Calculated properties

Compound, Space group, Case, Functional, Remark, Result, expt.
ZnBe2Cl6, Ibam, -, r2SCAN+rVV10, -, ρ_calc 2.36 g/cm^3; decomposition energy ΔEd (compound minus competing phases) 36 meV atom⁻¹; E_coh 3.50 eV atom⁻¹, -
K2ThSb2, P-3m1, -, "r2SCAN, of the electrons alone, at long wavelengths", -, n_max − n_min 0.807; n 3.029, -
BeCO3, R3c, -, "a learned potential, which relaxed it where DFT didn't", -, volume after relaxation with a machine-learning potential only 9.98 Å3/atom; MLFF formation energy at the MLFF-optimized geometry -2.026 eV atom⁻¹; energy above hull (E_hull) from relaxation with only a machine learning interatomic potential 151 meV atom⁻¹, -
RbReO2Cl4, P1, -, r²SCAN, -, computed minimum direct energy gap 1.53 eV, -
CuAu-type ZrHg, -, -, PBEsol, -, net magnetic moment μ 0.00 μB/atom, -
β-GaAlO3, -, -1.6% uniaxial deformation along [100], HSEsol, -, computed minimum direct band gap 5.456 eV, "GaAlO3 (alloy, R-3c): band gap 6.45 eV (film, XPS energy-loss onset)"
RbTlBr3, P21/m, -, HSE06, -, computed band-gap energy 2.87 eV, -
KLiTaNbO6, R3, 2:2 superlattice, PBEsol, -, formation energy from the elements -2.63 eV atom⁻¹, -
YPb, Pm-3m, -, PBE, -, net magnetic moment μ 0.00 μB/atom, -
ZnAgSb, F-43m, -, PET-OMAD-S (machine-learned potential), -, softest optical mode frequency at q = 0 (negative if unstable) 89.19 cm-1, -
Ca2O3(BrO3)3, P1, -, r²SCAN, -, computed minimum direct energy gap 2.58 eV, -
NaNi2InF8, C2/m, -, r2SCAN+U, the magnetic order is undecided, largest site-resolved magnetic moment 1.74 μ_B; saturation magnetisation μ_0M_s 0.30 T; energy advantage of parallel spin alignment over the best alternative arrangement 0.0 meV per magnetic atom, -
NbI3, Pmmn, without spin polarization, r2SCAN+D4, -, volume per atom 36.3 Å3/atom, -
Hf3Ni2PtSn3, Imm2, -, r²SCAN, -, shear elastic modulus 80 GPa; Young modulus 202 GPa, -
Lu(OH)3, R3c, -, HSE06, -, computed minimum direct energy gap 6.07 eV, -
CsBeAlF6, P2_1/m, -, r²SCAN, -, ρ_calc 3.53 g/cm^3; decomposition energy ΔEd (compound minus competing phases) 27 meV atom⁻¹; E_coh 5.06 eV atom⁻¹, -
La2ThBe3Si3, P6_3/mcm, -, r²SCAN, -, volume per atom 20.0 Å3/atom, -
α-ZrNCl, Pmmn, -, rev-vdW-DF2, -, volume per atom 19.8 Å3/atom, ZrNCl (R-3m): volume 17.29 Å³/atom (diffraction)
TaTiMo, I4mm, -, SevenNet-0 (machine-learned potential), -, softest optical mode frequency at q = 0 (negative if unstable) 105.9 cm-1, -
ZrVF6, Fm-3m, -, "PET-OMat, harmonic (on a structure that the potential relaxed and DFT didn't)", -, "lowest zone-center optical phonon frequency (MLIP, imaginary shown as negative) 36 cm-1; highest Γ-point phonon frequency without LO-TO splitting (machine-learning potential) 622 cm-1; lowest phonon frequency at cell-doubling wavevectors from a machine-learning potential (negative if imaginary) 38 cm-1; frequency of the most unstable phonon mode with a machine-learned interatomic potential (negative, or 0 if all modes are stable) 0 cm-1; MLIP maximum phonon frequency 627 cm-1; mean phonon frequency ⟨ω⟩ (MLIP) 265 cm-1", -
KTaO3, Pm-3m, pressurized to 10 GPa, LDA, doubtful, mh* (harmonic average over directions) 1.353 m_e, -
NbWS3Se, Pmm2, -, PBE+D3(BJ), -, ρ_calc 6.715 g/cm^3; average nearest-neighbor distance 2.437 Å; a 3.264 Å; lattice parameter b 12.11 Å; cell length c 5.653 Å; average bond length from Se to its 3 closest atoms 2.557 Å, -
zincblende GaAs, -, -, PBEsol, -, compression modulus 69 GPa, bulk modulus 75 GPa (cubic)
Bi2InS4Cl, C2/m, -, r²SCAN, -, hole effective mass in the heaviest direction 4.23 m_e; energy separation to the next band at the valence band maximum 0.06 eV; minimum energy separation to the next conduction band for states near the CBM 0.82 eV; closest approach in energy of the top valence band to the next lower band around the VBM 0.03 eV; limited electron density-of-states effective mass (r2SCAN) 0.46 m_e, -
HgAl2Te4, C2/m, -, r²SCAN, -, formation energy from the elements -0.44 eV atom⁻¹, -
tetragonal PbTiO3, P4mm, -, PBEsol, without LO-TO splitting, ω_max(Γ) 675 cm-1, "highest zone-centre phonon 626.8 cm⁻¹ (tetragonal perovskite, ceramic, 300 K, unpolarised Raman)"
Hf2TlC MAX phase, -, -, r²SCAN, -, ρ_calc 13.41 g/cm^3; E_coh 6.33 eV atom⁻¹; N(EF) 0.23 per eV per atom, "density 13.65 g/cm³ (M2AX (211 MAX phase), theoretical density from lattice parameters)"
LaN3, Fmmm, -, PBE, -, formation energy from the elements -0.55 eV atom⁻¹, -
ZrPtGe, P-62m, -, r²SCAN, -, shear elastic modulus 51.1 GPa; Young modulus 140 GPa, -
Cd4TeSe3, P-43m, -, PET-OMAD-S (machine-learned potential), -, VRH shear modulus G 14.21 GPa; polycrystalline Young's modulus (Hill) 38.76 GPa; highest Γ-point phonon frequency of the simulation cell 176.6 cm-1; ΔH_mix relative to CdTe (F-43m) and CdSe (F-43m) 10.82 meV atom⁻¹; ν_VRH 0.364; longitudinal acoustic velocity (polycrystalline average) 3.412 km/s, -
akimotoite (MgSiO3), -, -, PBE, doubtful: it includes the strain energy of another functional's geometry, formation energy from the elements -2.64 eV atom⁻¹, "formation enthalpy -1490 kJ/mol (ilmenite, 298 K)"
BaAl2Si2, Pnma, -, r²SCAN, -, volume per atom 23.4 Å3/atom, "volume 23.17 Å³/atom (90 K, diffraction)"